Calculated properties

TiCo₃ (#225)
functional: RPA@PBEsol
remark: doubtful: it includes the strain energy of another functional's geometry
ΔE_f: -0.1 eV per atom

Al₃O₄ (#147)
functional: DFT-r2SCAN
ΔE_f: -3.1 eV per atom

WMoO6 (P3m1), P3m1 order with 67% unlike pairs
functional: DFT-HSE06
ΔE_f: -2.0 eV per atom

C₁₂H₁₆N₃O₂ (#15)
functional: r2SCAN+rVV10
ΔE_f: -0.1 eV per atom

MnTiF₆ (#225)
functional: r2SCAN+rVV10
ΔE_f: -3.4 eV per atom

BeSnP2 (I-42d)
functional: DFT-r2SCAN
ΔE_f: -0.3 eV per atom

Na3Rh2US6 (C2/m)
functional: DFT-r2SCAN
ΔE_f: -1.2 eV per atom

Cu₃Mn₃O₈ (#96)
functional: r2SCAN+U
ΔE_f: -1.5 eV per atom

Sr2AuSb (Fm-3m)
functional: vdW-DF3-opt2
ΔE_f: -1.0 eV per atom

TlCuMg₂₃Cd₇S₃₂ (#8)
functional: r2SCANh
ΔE_f: -1.4 eV per atom

TaS₂ (#194)
functional: r2SCAN+rVV10
ΔE_f: -1.2 eV per atom
experiment: formation enthalpy -354 kJ/mol (powder, Kubaschewski's thermochemical tables)

BaZn₃F₉ (#191)
functional: DFT-r2SCAN
ΔE_f: -2.7 eV per atom

In₂AlF₅ (#107)
functional: r2SCAN+rVV10
ΔE_f: -2.7 eV per atom

FeTi2Si2 (C2/m)
functional: DFT-r2SCAN
ΔE_f: -0.7 eV per atom

Au2Al7N7 (P3m1)
functional: DFT-r2SCAN
ΔE_f: -1.3 eV per atom

BiNiO₃ (#161)
functional: vdW-DF-C09
remark: doubtful: it includes the strain energy of another functional's geometry
ΔE_f: -1.2 eV per atom